DFT results

montroydite (HgO) by HSE06@PBE → theoretical band gap 2.2 eV [lab value: band gap = 1.9 eV (powder)]
CrTiO₄ (chromium titanium oxide) (Cc) by HSE06 → theoretical band gap 1.8 eV
Re₄Si₇ (rhenium silicide) (Cm) by B3LYP → theoretical band gap 0.8 eV [lab value: ReSi1.75 (alloy, triclinic, P1): band gap = 0.12 eV (298 K, indirect, optical measurements)]
ScSb₂Se₃SBr (Cm) by r²SCAN → theoretical band gap 1.5 eV
Ra₂AcRuO₆ (radium actinium ruthenium oxide) (R3̄) by HSE06 → theoretical band gap 2.5 eV
Cs₂US₂Br₄ (C2/m) by HSE06 → theoretical band gap 2.5 eV
TiNb2Pt4Al (R-3m) by MS-PBEl → theoretical band gap 0.0 eV
Hg₂Ge₂SeS (Pmm2) by HSE06 → theoretical band gap 0.0 eV
Mg-Zr-Cu compound MgZrCu₂ (Fm3̄m) by r²SCAN → theoretical band gap 0.0 eV
Ba₃W₂O₉ (barium tungsten oxide) (R3̄c) by HSE06 → theoretical band gap 5.1 eV
LaTeCl (Pmmn) by B3PW91 → theoretical band gap 3.1 eV
Al₂Mo₂O₈(AsO₄) (C2/c) by PBE0 → theoretical band gap 1.5 eV
Ta₂Se₃ (tantalum selenide) (C2/m) by r²SCAN+rVV10 → theoretical band gap 0.0 eV
Cu₃TaTeSeS₂ (Cm) by HSEsol → theoretical band gap 2.3 eV
LiAg2Ga3O6 (C2/m) by PBEsol+D3(BJ) → theoretical band gap 1.3 eV
C₁₄H₈Cl₂N₄O₂ (C2/m) by HSE06 → theoretical band gap 4.6 eV
Ti-Nb-Sn compound TiNbSn₂ (P6₃/mmc) by r²SCAN → theoretical band gap 0.0 eV
BaSi₆ON₈ (Imm2) by GW (G0W0 from r²SCAN) → theoretical band gap 6.4 eV
cubic CsPbCl3 (Pm-3m) by r²SCAN+rVV10 → theoretical band gap 2.3 eV
LaCo₂GeP (I4mm) by r²SCAN → theoretical band gap 0.0 eV
InCrO₄ (indium chromium oxide) (Cmcm) by HSE06 → theoretical band gap 2.3 eV
CsAs₃O₈ (C2/c) by HSE06 → theoretical band gap 4.7 eV
TiTaZnC (titanium tantalum zinc carbide) (R3m), (112̄0) surface, 7.7 Å thick by HISS+SOC → theoretical band gap 0.0 eV
Bi₇O₅F₁₁ (C2), at the r2SCAN geometry by B3LYP (remark: it relaxed far from the starting structure) → theoretical band gap 5.7 eV [lab value: band gap = 4.05 eV (UV-vis diffuse reflectance)]
ZnFeGe2O6 (P21/c) by HSE06 → theoretical band gap 1.6 eV
MgSO4 (I41/amd) by HSE06 → theoretical band gap 7.9 eV
AlHfNbO6 (P42nm), (100) surface, 4.7 Å film by HSE06 → theoretical band gap 4.9 eV
Sc₂CH₂ (P3̄m1), biaxial ε∥ = -0.5%, (0001) plane by PBEsol → theoretical band gap 0.0 eV
CdInSbS (R3m) by BLYP → theoretical band gap 0.0 eV
Y₆PtTe₅ (yttrium platinum telluride) (C2/m) by HSE06 → theoretical band gap 0.0 eV
V₃MoC₄ (vanadium molybdenum carbide) (P4/mmm) by HSE06 → theoretical band gap 0.0 eV
AuAs₃O₈ (C2/m) by PBEsol → theoretical band gap 0.5 eV